Calculations on Au (100) (Fm-3m) covered by YSi2 (001) (I4_1/amd) with r2SCAN+rVV10 yield a work of separation of 2.73 J/m^2, a closest atomic contact across the interface of 2.34 Å and a Φ(YSi2) − Φ(Au) of -0.60 eV.
Calculations on chalcopyrite CuGaS2 in I-42d (-3% uniaxial strain along [110]) with HSE yield an a-axis lattice constant of 5.284 Å, a c-axis lattice parameter of 10.72 Å, a mass per unit volume of 4.383 g/cm3, a mean NN distance of 2.289 Å, a shortest Ga nearest-neighbour distance of 2.283 Å and a maximum distance from Ga to its first-shell neighbors of 2.292 Å. Measurements on unstrained CuGaS2 (chalcopyrite, I-42d) find a = 5.349, c = 10.47 Å. Measurements on unstrained CuGaS2 (gallite, I-42d) find a density of 4.35 g/cm³ (calculated from X-ray cell).
With HSE06 with spin–orbit coupling, we obtain for holes in the valence band of triclinic Li3VO4·8H2O in P1 (remark: The holes are so heavy that they may hop rather than move in bands, which the calculation assumes) a S (900 K, doping 1e+18 cm⁻³) of 847 μV K⁻¹, a S (900 K, doping 1e+19 cm⁻³) of 649 μV K⁻¹, a S (900 K, doping 1e+20 cm⁻³) of 450 μV K⁻¹ and a S (900 K, doping 1e+21 cm⁻³) of 250 μV K⁻¹.
With r²SCAN, we obtain for La8Sn3BiON2F in P21 a mass per unit volume of 6.17 g/cm3, an energy above the convex hull of competing phases of 98 meV atom⁻¹ and a cohesion energy of 5.21 eV atom⁻¹.
With r2SCAN+rVV10, we obtain for ZrSnS3 in Pnma a specific heat at constant volume at 298 K of 0.374 J/g·K.
With r2SCAN+rVV10, we obtain for Pnma FeB(210) on Fm-3m LiF(100) a closest atomic contact across the interface of 2.71 Å and an interface dipole barrier of 0.83 eV.
With r²SCAN, we obtain for orthorhombic Sc6Fe2Al in Immm an atomic volume of 20.4 A^3/atom.
Calculations on monoclinic Sc2Pt2Ga3Sn in Cm with r²SCAN (remark: metallic, and in good metals electrons carry most of the heat) yield a ratio of bulk modulus to shear modulus of 2.24, a longitudinal speed of sound of 4.61 km s⁻¹, a shear-wave speed cs of 2.44 km s⁻¹, a vm of 2.73 km s⁻¹, a Debye temperature TD of 311 K and an amorphous limit of the lattice thermal conductivity of 0.78 W/m-K.
Calculations on orthorhombic HfTaN3 in Pnma with HSE yield a calculated energy gap of 0.53 eV.
With r²SCAN, we obtain for tetragonal MgAu2Sn in P4/mmm a mass per unit volume of 11.60 g/cm3, a mean NN distance of 2.955 Å, an a-axis lattice constant of 4.440 Å, a c-axis lattice parameter of 3.900 Å and an average Au-site bond length (12 nearest neighbors) of 3.016 Å.
With r2SCAN+rVV10, we obtain for orthorhombic C2H4AlCl4Cu in Pna2_1 an electron density-of-states effective mass of 2.9 m_e, an effective density of states at the conduction band edge at 300 K of 1.2e+20 cm⁻³, an energy difference between the first and second conduction bands of 0.00 eV, a hole eff. mass of 12 m_e, a DOS effective mass m*_DOS (holes) of 13 m_e and an effective valence band density of states (300 K) of 1.2e+21 cm⁻³.
With r2SCAN+rVV10, we obtain for ZnSiAs2 (100) (I-42d) covered by AlGaAs2 (001) (P-4m2) [zincblende (100)], lattice match 4 a minimum atom–atom separation across the interface of 2.39 Å and an interface dipole potential step of 0.20 eV.
With r²SCAN, we obtain for CuSc2(P2O7)2 in P21/c a ratio of bulk modulus to shear modulus of 1.43, a longitudinal speed of sound of 5.99 km s⁻¹, a shear-wave speed cs of 3.60 km s⁻¹, a vm of 3.98 km s⁻¹, a Debye temperature TD of 494 K and an amorphous limit of the lattice thermal conductivity of 1.3 W/m-K.
With r²SCAN, we obtain for HfTi2NiIr2Al3 in Amm2 a (ρλ)_max (worst transport axis) of 305 ×10⁻¹⁶ Ω m².
With BLYP, we obtain for rhombohedral manganese bismuth telluride in R-3m (remark: it relaxed far from the starting structure) a spin moment of manganese of 4.31 μB. In the lab, it shows an ordered moment of 4.04 μB (for Mn, 10 K, neutron powder diffraction).
With r²SCAN, we obtain for a (001)-oriented tetragonal Fe4CoSi surface in P4/mmm a specific surface energy of 2.26 J/m^2.
Calculations on tetragonal CuCoCrO4 in P4_122 with r2SCAN+U yield a shortest Co–O bond length of 1.95 Å, a shortest Cr–O bond length of 1.97 Å and a shortest Cu–O bond length of 1.99 Å.
Calculations on monoclinic ZrVTe4 in P2/m with r2SCAN+rVV10 yield a magnitude of CQ(V) of 4.07 MHz and a V NQR frequency ν_NQR (highest line) of 0.786 MHz.
With r2SCAN with spin–orbit coupling, we obtain for CdO in R3m (remark: The undoped crystal's own electrons and holes change the coefficient by 10 μV/K or more up to 10¹⁹ per cm³ at 300 K, up to 10²⁰ at 600 K and up to 10²⁰ at 900 K, and the second set's often at heavier doping and lower temperature too. Those values, of which some even have their sign reversed, hang on the gap, and on giving electrons and holes the same relaxation time. r2SCAN usually makes a gap too narrow. HSE06 gives these bands a gap of 1.05 eV) a conductivity-to-relaxation-time ratio (undoped, a direction, 300 K) of 0.22 ×10¹⁸ per Ω m s, a conductivity-to-relaxation-time ratio (undoped, a direction, 600 K) of 1.2 ×10¹⁸ per Ω m s, a conductivity-to-relaxation-time ratio (undoped, a direction, 900 K) of 2.8 ×10¹⁸ per Ω m s, an intrinsic electrical conductivity in the c direction divided by the relaxation time at 600 K of 1.0 ×10¹⁸ per Ω m s and an intrinsic electrical conductivity in the c direction divided by the relaxation time at 900 K of 2.4 ×10¹⁸ per Ω m s.
With r²SCAN, we obtain for monoclinic Zr9Ga2C6 in C2/m an atomic volume of 16.3 A^3/atom.
With r²SCAN, we obtain for monoclinic La16Si23CO72 in Cm a heat of formation of -3.29 eV atom⁻¹.
With r²SCAN, we obtain for tetragonal Sc2Bi in I4/mmm a plasma frequency of 2.51 eV, a vF,rms of 2.95 ×10⁵ m/s, a ρ0λ product of 24.2 ×10⁻¹⁶ Ω m², a minimum unscreened plasma frequency of 2.24 eV, a maximum Drude plasma frequency of 2.64 eV and a ρ0λ along the best axis of 22.5 ×10⁻¹⁶ Ω m².
With r2SCAN+rVV10, we obtain for rhombohedral ordered Ba0.8Ca0.2Cl2 in R-3m a Ca-site Vzz of -1.62 ×10²¹ V/m², a quadrupole asymmetry parameter for calcium of 0.00, a magnitude of CQ(Ca) of 1.60 MHz and a Ca NQR frequency ν_NQR (highest line) of 0.342 MHz.
With r²SCAN, we obtain for a neutral Ga vacancy (V(Ga)) in cubic AuGa2 in Fm-3m a change in total supercell magnetisation on introducing a vacancy of 0.00 μB.